Q: What does CHGNet 0.3.0 (machine-learned potential) give for tetragonal Ca6La3SrBa2 (#107) (biaxially strained by +1.5% in the (110) plane)?
A: The cell volume per atom is 45.6 A^3/atom.

Task: estimate the r2SCAN with HSE06 band edges result for V(O) in monoclinic CaMgAsO4F (#15) (Wyckoff site 8f, x = 0.18, y = 0.44, z = 0.92, optimal growth conditions for forming this defect) (remark: further charges may be stable).
Answer: defect formation energy E^f for a mid-gap Fermi level 0.67 eV

Task: estimate the DFT (r2SCAN) result for tetragonal Ca3AsIBr2 (#123).
Answer: lowest ω_opt(Γ) (< 0 if imaginary) 16.71 cm-1, ⟨ε_∞⟩ 4.785 and orientationally averaged refractive index in the long-wavelength limit 2.187

Q: What does DFT (r2SCAN) give for monoclinic Ga2AuPt (#12)?
A: The partial DOS of Pt 5d states at E_F per eV and Pt atom is 0.19, the partial DOS of Au 5d states at E_F per eV and Au atom is 0.081, the partial DOS of Ga 4s states at E_F per eV and Ga atom is 0.076 and the partial DOS of Ga 4p states at E_F per eV and Ga atom is 0.42.

Q: What does DFT (r2SCAN) give for monoclinic SnY6P2S3 (#12)?
A: The unscreened Drude plasma frequency ħω_p is 3.78 eV, the lowest bare plasma energy over all polarisations is 3.53 eV, the lowest plasmon energy is 16.58 eV, the solar absorptance α_s (opaque) is 60 %, the daylight transmittance of a 10 nm film is 54 % and the hyperbolic window width is 0.00 eV.

Q: What does r2SCANh give for rhombohedral aluminum monotelluride (#166)?
A: The computed E_g^dir is 2.486 eV.

Task: estimate the DFT (r2SCAN) result for rhombohedral Zn3RuZr2 (#166).
Answer: mean Zr Bader volume 15.7 Å^3, mean Ru Bader volume 21.2 Å^3 and mean Zn Bader volume 15.1 Å^3

Task: estimate the hybrid DFT (HSE06) result for orthorhombic MoNb4N5 (#38).
Answer: computed band gap 0.00 eV

Measurements on Sb2Te3 (R-3m) find a formation enthalpy of -59.05 kJ/mol (powder, 298 K, EMF with glycerol electrolyte).
Q: What does DFT (r2SCAN) give for rhombohedral antimony telluride?
A: The formation energy from the elements is -0.13 eV/atom.

Task: estimate the BLYP result for Mg3Ni4Pd2Sb3 (Imm2).
Answer: D(E) averaged from about 0.4 eV below to about 0.4 eV above E_F 0.514 states/eV per atom and alloy formation enthalpy from the Fm-3m parent compounds MgPd2Sb and MgNi2Sb 18.68 meV per atom

Task: estimate the DFT (r2SCAN) result for orthorhombic InAuNb4 (#65).
Answer: root-mean-square Fermi velocity 0.56 ×10⁶ m/s, logarithmic average phonon frequency ω_log 17 meV, ħω̄_2 19 meV, λ⟨ω²⟩ 170 meV², phonon energy ħω where cumulative λ(ω) reaches λ/2 19 meV and highest phonon energy ħω_max 30 meV

Q: What does DFT (r2SCAN) give for Ga3AlN4 (Pm)?
A: The coefficient of thermal expansion (CTE) in the a direction at 300 K is 3.4 10⁻⁶/K, the b-axis CTE at 300 K is 3.6 10⁻⁶/K and the coefficient of thermal expansion (CTE) in the c direction at 300 K is 3.8 10⁻⁶/K.